{"formula": "TiSnO4", "sg": "I4_1md", "case": "electrons", "xc": "r2SCAN+SOC", "Seebeck coefficient S at T = 900 K and doping concentration 1e+18 cm⁻³ [uV/K]": -670, "Seebeck coefficient S at T = 900 K and doping concentration 1e+19 cm⁻³ [uV/K]": -472, "Seebeck coefficient S at T = 900 K and doping concentration 1e+20 cm⁻³ [uV/K]": -279, "Seebeck coefficient S at T = 900 K and doping concentration 1e+21 cm⁻³ [uV/K]": -119}
{"formula": "Pd4PtZn3", "sg": "Pmmm", "xc": "DFT (r2SCAN)", "interband ε2 at 3 eV": 10, "interband ε2 at 5 eV": 5.6}
{"formula": "Cu16Zn8Sn7ReS32", "sg": "I-4", "xc": "DFT (r2SCAN)", "E_form [eV/atom]": -0.5}
{"formula": "TmZrSb", "sg": "I4/mmm", "xc": "DFT (r2SCAN)", "local magnetic moment on Tm excluding 4f moments [μ_B]": 0.04, "local magnetic moment on Zr excluding 4f moments [μ_B]": 0.04}
{"formula": "PdTeO3", "sg": "C2/m", "xc": "r2SCAN+rVV10", "energy above hull (E_hull) [meV atom⁻¹]": 75, "atomization energy per atom [eV/atom]": 3.94, "density [g/cm³]": 6.99, "ΔEf with SOC [eV/atom]": -0.832}
{"formula": "Nd2MgAg2", "sg": "P4/mbm", "xc": "DFT (r2SCAN)", "bulk modulus [GPa]": 58}
{"formula": "Ba3LaY2Cu6O14", "sg": "Fmm2", "xc": "DFT (r2SCAN)", "average atomic basin volume of barium from Bader analysis [Å^3]": 21.9, "average atomic basin volume of lanthanum from Bader analysis [Å^3]": 18.6, "average atomic basin volume of yttrium from Bader analysis [Å^3]": 11.9, "average atomic basin volume of copper from Bader analysis [Å^3]": 10.5, "average atomic basin volume of oxygen from Bader analysis [Å^3]": 12.1}
{"formula": "BeGeAs2", "sg": "I-42d", "case": "Ge-on-As antisite defect, defect formation energy minimized over growth conditions", "xc": "r2SCAN with HSE06 band edges", "E_f(q = 0, EF = E_VBM) [eV]": 1.03, "E_f(q = -1, EF = E_VBM) [eV]": 1.27}
{"formula": "MgTiRuIr", "sg": "F-43m", "xc": "DFT (PBEsol)", "lowest optical phonon frequency at Γ (imaginary shown as negative) [cm-1]": 161.0}
{"formula": "BaZn2Al", "sg": "R-3m", "case": "neutral Zn-on-Al antisite defect, relative to the pure elements, supercell of 32 atoms", "xc": "r2SCAN+rVV10+SOC", "remark": "doubtful: it includes the strain energy of another functional's geometry", "E_f [eV]": 0.0}
{"formula": "PdInNiSn2", "sg": "P3m1", "xc": "SevenNet-0 (machine-learned potential)", "Hill shear modulus [GPa]": 9.45, "Young's modulus (Voigt–Reuss–Hill average) [GPa]": 27.37, "single-crystal elastic constant C11 [GPa]": 100.1, "single-crystal elastic constant C12 [GPa]": 88.26, "single-crystal elastic constant C13 [GPa]": 78.55, "single-crystal elastic constant C33 [GPa]": 96.23}
{"formula": "Fe2NiPt3", "sg": "Cmmm", "xc": "DFT (r2SCAN)", "elastic tensor component C11 [GPa]": 299, "elastic tensor component C12 [GPa]": 168, "elastic tensor component C13 [GPa]": 194, "elastic tensor component C22 [GPa]": 303, "elastic tensor component C23 [GPa]": 191, "elastic tensor component C33 [GPa]": 295}
{"formula": "Mn2RuZnN", "sg": "P4/mmm", "xc": "DFT (r2SCAN)", "theoretical electronic band gap [eV]": 0.0}
{"formula": "CaIr2Ge2", "sg": "I4/mmm", "xc": "DFT (r2SCAN)", "plasma energy ħω_p [eV]": 4.3, "rms Fermi velocity √⟨v_F²⟩ [×10⁶ m/s]": 0.72, "ω_log [meV]": 15, "root-mean-square phonon energy ħω_2 weighted by electron–phonon coupling [meV]": 19, "λ⟨ω²⟩ [meV²]": 86, "energy below which phonons contribute 50% of the EPC constant λ [meV]": 14}
{"formula": "Mg2MnSbO6", "sg": "P2_1/m", "case": "121Sb Mössbauer spectrum", "xc": "DFT (r2SCAN)", "Sb Mössbauer shift δ (w.r.t. InSb) [mm/s]": 7.90, "Sb quadrupole interaction eQV_zz [mm/s]": -6.80, "electric field gradient (EFG) Vzz at antimony nuclei [×10²¹ V/m²]": 15.5, "EFG asymmetry parameter η at the Sb site": 0.62}
{"formula": "amorphous Si63P25Y12 oxide", "xc": "r2SCAN+rVV10", "remark": "a learned potential made the glass", "optical relative permittivity ε_opt": 2.35, "static dielectric constant": 5.11}
{"formula": "LaSeF", "sg": "P63/mmc", "case": "Ni on La's site", "xc": "r2SCAN with HSE06 band edges", "0–0 transition energy for hole capture starting from charge state -2 [eV]": 2.02, "mean phonon energy Eph for capture of a hole by the -2 charge state [meV]": 20}
{"formula": "Y2Mo3O12", "sg": "Pba2", "case": "O vacancy, site 4c at 0.01 0.37 0.43", "xc": "r2SCAN with HSE06 band edges", "remark": "further charges may be stable", "double donor level (+2/+1) above Ev [eV]": 2.90, "double donor level (+2/+1) below Ec [eV]": 2.13, "donor level (+1/0) above Ev [eV]": 4.19, "donor level (+1/0) below Ec [eV]": 0.84}
{"formula": "defect chalcopyrite MnGa2Se4", "case": "uniaxial strain ∥ [001]: -0.5%", "xc": "DFT (r2SCAN)", "atomic volume [Å3/atom]": 25, "experimental value": "unstrained MnGa2Se4 (I-4): volume = 24.76 Å³/atom (diffraction)"}
{"formula": "ErNiP", "sg": "P63/mmc", "xc": "DFT (r2SCAN)", "average atomic basin volume of erbium from Bader analysis [Å^3]": 14.6, "average atomic basin volume of nickel from Bader analysis [Å^3]": 14.6, "average atomic basin volume of phosphorus from Bader analysis [Å^3]": 19.8}
{"formula": "Cs2CaHgCl6", "sg": "Fm-3m", "xc": "hybrid DFT (HSE06)", "theoretical minimum direct energy gap [eV]": 4.33, "theoretical fundamental gap including spin–orbit effects [eV]": 4.00, "theoretical smallest same-k valence-to-conduction gap with SOC [eV]": 4.30}
{"formula": "sphalerite (ZnS)", "case": "Cl-Cl pair (Cl_S–Cl_S)", "xc": "DFT (r2SCAN)", "association energy (positive if bound) for Cl_S^{+1} + Cl_S^{+1} → (Cl_S–Cl_S)^{+2} [eV]": -0.43}
{"formula": "LaN(100)/SnO(001) interface", "xc": "r2SCAN+rVV10", "work of interfacial separation [J/m2]": 0.49, "shortest nearest-neighbour distance across the interface [Å]": 3.58, "interface dipole Δ [eV]": -0.84}
{"formula": "CuMg2Se6", "sg": "P2_1/c", "xc": "r2SCAN+rVV10", "width of the transparency window above the lowest plasmon [eV]": 0.00, "energy width of the hyperbolic regime [eV]": 0.00, "C*": 2, "lightness L*": 57, "a* (redness/greenness)": 0.00, "yellowness (b*)": 2}
{"formula": "wurtzite ZnSe", "sg": "P63mc", "case": "+1.5% uniaxial strain along [11-20]", "xc": "SOGGA11", "average electron effective mass [m_0]": 0.14, "experimental value": "unstrained ZnSe (zincblende, F-43m): electron mass = 0.14 m_e (300 K)"}
{"formula": "SrAlSiN3", "sg": "Cc", "xc": "r2SCAN with the gap of HSE06, with independent particles", "maximum principal index of refraction at λ = 450 nm": 2.20}
{"formula": "W2TiSi2C5", "sg": "R3m", "case": "under uniaxial strain of +3% in the [0001] direction, other dimensions fixed", "xc": "DFT (PBEsol)", "remark": "without LO-TO splitting", "highest-frequency Γ mode without LO–TO splitting [cm-1]": 756}
{"formula": "KZrF5", "sg": "P-1", "xc": "DFT (r2SCAN)", "energy above hull (E_hull) [meV atom⁻¹]": 0.0, "atomization energy per atom [eV/atom]": 5.41, "density [g/cm³]": 3.91}
{"formula": "C14H14Cl2CuN2", "sg": "P-1", "xc": "r2SCAN+rVV10", "net spin moment [Bohr magnetons per atom]": 0.0}
{"formula": "PtTe2/single-layer BiOI", "xc": "r2SCAN+rVV10", "ideal work of separation (unrelaxed) [J/m2]": 0.231, "height of the monolayer above the substrate surface [Å]": 3.66, "WF of the contact [eV]": 4.40, "shift of the vacuum level caused by the 2D overlayer [eV]": 0.126}
{"formula": "MgNiPtGa", "sg": "I-4m2", "xc": "DFT (r2SCAN)", "theoretical electronic band gap [eV]": 0.0}
{"formula": "Fe2O3(01-12)/AlInN2(010) [wurtzite (10-10)] interface", "xc": "r2SCAN+rVV10", "work of interfacial separation [J/m2]": 1.42, "shortest nearest-neighbour distance across the interface [Å]": 2.04, "interface dipole Δ [eV]": 0.37}